Compound	Symmetry	System	lab value	Functional	Remark	Result
Ta2Sr3O8	R-3m, rhombohedral	valence-band holes	-	r²SCAN+SOC	-	peak relaxation-time-normalized power factor at 300 K 24 ×10¹⁰ W/(m K² s); peak relaxation-time-normalized power factor at 600 K 28 ×10¹⁰ W/(m K² s); peak relaxation-time-normalized power factor at 900 K 28 ×10¹⁰ W/(m K² s)
Ti4AlSn	C2/m	-	-	DFT (r2SCAN)	metallic, and in good metals electrons carry most of the heat	κ_e (Wiedemann–Franz, 300 K) 25 W/m·K; bulk/shear modulus ratio 1.76; speed of sound (longitudinal) 6.34 km/s; v_t 3.60 km/s; average speed of sound 4.00 km/s; Debye temperature 460 K; amorphous limit of the lattice thermal conductivity 1.1 W/m·K
WTlKS4	P21/m, monoclinic	-	-	r²SCAN+SOC	-	spin splitting of the valence band 0.00 meV; valence-band linear Rashba/Dresselhaus spin-splitting coefficient 0.00 eV Å; SOC-induced conduction-band spin splitting 0.00 meV; conduction-band spin-splitting coefficient α 0.00 eV Å
La3Sn7	Cmmm	-	-	DFT (r2SCAN)	-	Drude plasma energy 3.5 eV; rms Fermi velocity 0.55 ×10⁶ m/s; electron–phonon coupling-weighted log-average phonon energy ħω_log 3.7 meV; α²F(ω)/ω-weighted RMS phonon energy 7.7 meV; product λ⟨ω²⟩ of electron-phonon coupling strength and mean-square phonon energy 57 meV²; phonon energy at 50% of the integrated e-ph coupling strength λ 4.3 meV
InTe	R3m, rhombohedral	valence-band holes	-	r²SCAN+SOC	The undoped crystal's own electrons and holes change the coefficient by 10 μV/K or more up to 10¹⁸ per cm³ at 900 K, and the second set's often at heavier doping and lower temperature too. Those values hang on the gap, and on giving electrons and holes the same relaxation time. r2SCAN usually makes a gap too narrow. HSE06 gives these bands a gap of 0.90 eV	S (300 K, doping 1e+18 cm⁻³) 345 uV/K; S (300 K, doping 1e+19 cm⁻³) 166 uV/K; S (300 K, doping 1e+20 cm⁻³) 53 uV/K
Lu3As2Se	Immm, orthorhombic	(103) surface	-	DFT (r2SCAN)	-	surface energy 0.74 J/m²
ordered CdTe0.5Se0.5	P-4m2, tetragonal	-	-	r²SCAN+SOC	The undoped crystal's own electrons and holes change the coefficient by 10 μV/K or more up to 10¹⁸ per cm³ at 900 K, and the second set's often at heavier doping and lower temperature too. Those values hang on the gap, and on giving electrons and holes the same relaxation time. r2SCAN usually makes a gap too narrow. HSE06 gives these bands a gap of 1.11 eV	S (undoped, τ ∝ 1/DOS, 600 K) -639 uV/K; S (undoped, τ ∝ 1/DOS, 900 K) -422 uV/K
Ba4Te3Br2	C2/m, monoclinic	-	-	hybrid DFT (HSE06)	-	calculated smallest valence-to-conduction band separation at the same k-point 3.08 eV; calculated fundamental gap including spin–orbit effects 2.62 eV; calculated lowest direct bandgap including spin-orbit interaction 2.86 eV
Sn2YCa	Amm2, orthorhombic	-	-	DFT (r2SCAN)	metallic, and in good metals electrons carry most of the heat	κ_e (Wiedemann–Franz, 300 K) 15 W/m·K; bulk/shear modulus ratio 1.69; speed of sound (longitudinal) 4.32 km/s; v_t 2.48 km/s; average speed of sound 2.76 km/s; Debye temperature 268 K; amorphous limit of the lattice thermal conductivity 0.55 W/m·K
InB4N5	Imm2, orthorhombic	-	-	GFN1-xTB (tight binding)	doubtful: it relaxed to a cell whose proportions differ from the given one's by over 8%	frequency of the lowest Γ-point optical mode (negative values denote imaginary frequencies) -418.0 cm⁻¹
RhCuTe4	P2/m	at 2 GPa	-	hybrid DFT (HSE06)	-	frequency of the lowest Γ-point optical mode (negative values denote imaginary frequencies) 66.10 cm⁻¹
cementite (Fe3C)	Pnma, orthorhombic	-	formation enthalpy 25.1 kJ/mol (298 K)	optB88-vdW	-	E_form 0.04 eV atom⁻¹
YRbO2	R-3m, rhombohedral	magnesium replacing yttrium, at the allowed chemical potentials that minimize its formation energy	-	r²SCAN with HSE06 band edges	-	formation energy with the Fermi level at midgap 0.53 eV
rock-salt CaS	-	-	zone-centre TO phonon 229 cm⁻¹	rVV10	-	TO phonon frequency at Γ 225 cm⁻¹
corundum-type Ga2O3	-	-	bulk modulus 220 GPa (powder, synchrotron X-ray diffraction in a diamond-anvil cell)	DFT (r2SCAN)	-	incompressibility 235 GPa
Mg4NiPd2	R-3m	-	-	DFT (r2SCAN)	-	L* 85; CIE a* -3; CIELAB b* 3; chroma C* 5
Zr2MgH6	P-3m1, trigonal	-	-	DFT (r2SCAN)	-	E_form -0.51 eV atom⁻¹
Ni3Sb2	Ibam	+2% biaxial strain in the (001) plane	-	hybrid DFT (HSE06)	-	density of states N(E) averaged over approximately E_F ± 0.2 eV 0.322 states/eV per atom; energy relative to the unstrained structure 7.411 meV atom⁻¹; mean in-plane stress σ_∥ (positive = tensile) 3.753 GPa
AlW	P4/nmm, tetragonal	-	-	Eliashberg theory (on r²SCAN's linear response, with PBEsol's spin-orbit correction)	-	linear specific heat coefficient γ_el (r2SCAN, incl. any SOC correction) 2.94 mJ/(mol K²); anisotropic Migdal–Eliashberg critical temperature T_c (r²SCAN, SOC-corrected where applicable) 0.0 K; dimensionless e-ph coupling constant 0.32; isotropic Eliashberg T_c (r2SCAN, SOC-corrected where applicable) 0.0 K; electron–phonon coupling constant times mean square phonon energy (r2SCAN, including any spin–orbit correction) 196 meV²; ω_log 20.9 meV
FeCs5O4	P21/c, monoclinic	(100) surface, terminated by Cs over O and Cs, from the bulk band edges	-	hybrid DFT (HSE06)	The ionisation energy lies outside the usual range, so it may be wrong	E_vac − E_VBM 1.91 eV
AlMn2C	P63/mmc, hexagonal	-	-	DFT (r2SCAN)	-	cell volume per atom 11.3 Å³ per atom
CsNiTc2O8	P-1	-	-	hybrid DFT (HSE06)	-	calculated band-gap energy 0.00 eV
Zn3BeSe2S2	Cmm2, orthorhombic	-	-	AM05+U	-	effective mass of electrons 0.24 m0
bixbyite Sc2O3	-	diffusion of scandium-site zinc via scandium vacancies, q = -4	-	DFT (r2SCAN)	The guest and the vacancy have formal charges of one sign, so they may repel, and be kept together only by the definition	migration barrier for 3D percolation 2.29 eV; energy at the top of the highest solute-atom jump 1.43 eV